Calculated properties

crystal & space group & case & theory & result & lab value \\
\hline
orthorhombic Ca₂ZnSnO₅ & Cmc2₁ & - & r2SCAN & heat capacity at 50 K and constant volume 25.2 J/(mol K); heat capacity at 100 K and constant volume 73.8 J/(mol K); heat capacity at 200 K and constant volume 145.8 J/(mol K); heat capacity at 298 K and constant volume 180.0 J/(mol K); heat capacity at 600 K and constant volume 211.5 J/(mol K); heat capacity at 1000 K and constant volume 219.6 J/(mol K) & - \\
hexagonal TaVGe & P-62m & - & PBEsol+DMFT & electronic heat capacity coefficient 17.190 mJ/(mol K²) & - \\
orthorhombic SrPdAl₃ & Cmcm & - & r2SCAN & energy above the convex hull 13 meV/atom; cohesive energy 3.91 eV atom⁻¹; density of states at the Fermi level 0.28 per eV per atom; γ_band 3.30 mJ/(mol K²); crystal density 4.41 g/cm³ & - \\
DyNiGa & Pnma & - & r2SCAN & energy above the convex hull 0.0 meV/atom; density of states at the Fermi level 0.57 per eV per atom; γ_band 4.05 mJ/(mol K²); crystal density 9.16 g/cm³ & - \\
rhombohedral Sc₂AsS & R-3m & - & r²SCAN, harmonic & upper-to-lower edge frequency ratio of the lowest phonon band gap (r2SCAN, 1 if no gap) 1.03; ZPVE (r²SCAN) 37.9 meV/atom; r2SCAN vibrational entropy at 298 K 111.6 J/(mol K) & - \\
ReB2-type manganese diboride (MnB2) & - & - & r2SCAN & energy above the convex hull 107 meV/atom; cohesive energy 5.44 eV atom⁻¹; density of states at the Fermi level 0.23 per eV per atom; γ_band 1.65 mJ/(mol K²); crystal density 5.53 g/cm³ & MnB2 (P6/mmm): Sommerfeld coefficient 2.799 mJ/(mol K²), density 5.3 g/cm³ \\
KTaO3 & Pm-3m & started as P4mm & PET-OMAD-S (machine-learned potential) & lowest zone-center optical phonon frequency (negative if imaginary) 107.3 cm⁻¹; direction-averaged CLTE at room temperature 6.914 ppm/K; Grüneisen γ(300 K) 1.503; heat capacity at room temperature under constant pressure 102.50 J/(mol K); standard entropy at 298.15 K 111.90 J/(mol K) & linear thermal expansion coefficient 6.7 10⁻⁶/K (cubic perovskite, single crystal), Grüneisen parameter 1.4 (cubic perovskite, 298 K), heat capacity 100 J/(mol K) (powder, 303.15 K, differential scanning calorimetry) \\
rhombohedral Y₂Cr₂Co₁₅ & R-3m & - & r2SCAN & energy above the convex hull 72 meV/atom; cohesive energy 4.53 eV atom⁻¹; density of states at the Fermi level 0.83 per eV per atom; γ_band 37.2 mJ/(mol K²); crystal density 8.03 g/cm³ & - \\
hexagonal Ba₃Pt₂ZrO₉ & P6₃/mmc & - & r2SCAN & S_vib at 50 K 38 J/(mol K); S_vib at 100 K 114 J/(mol K); S_vib at 200 K 255 J/(mol K); S_vib at 298 K 366 J/(mol K); S_vib at 600 K 597 J/(mol K); S_vib at 1000 K 782 J/(mol K) & - \\
orthorhombic MnAl₃Ge & Pmm2 & - & PET-OMat, harmonic, at constant volume, on a structure that the potential relaxed and DFT didn't & constant-volume heat capacity C_V at 298 K (MLIP, harmonic approximation) 112.0 J/(mol K) & - \\
triclinic Fe₅V₁₄O₃₂ & P1 & - & r²SCAN+U & energy above the convex hull 48 meV/atom; density of states at the Fermi level 0.13 per eV per atom; γ_band 15.3 mJ/(mol K²); crystal density 4.54 g/cm³ & - \\
cubic Pd₄SnSb₁₂ & Im-3 & - & r²SCAN+rVV10 & energy above the convex hull 69 meV/atom; cohesive energy 3.41 eV atom⁻¹; density of states at the Fermi level 0.47 per eV per atom; γ_band 18.7 mJ/(mol K²); crystal density 7.79 g/cm³; heat of formation with spin-orbit effects included -0.179 eV atom⁻¹ & - \\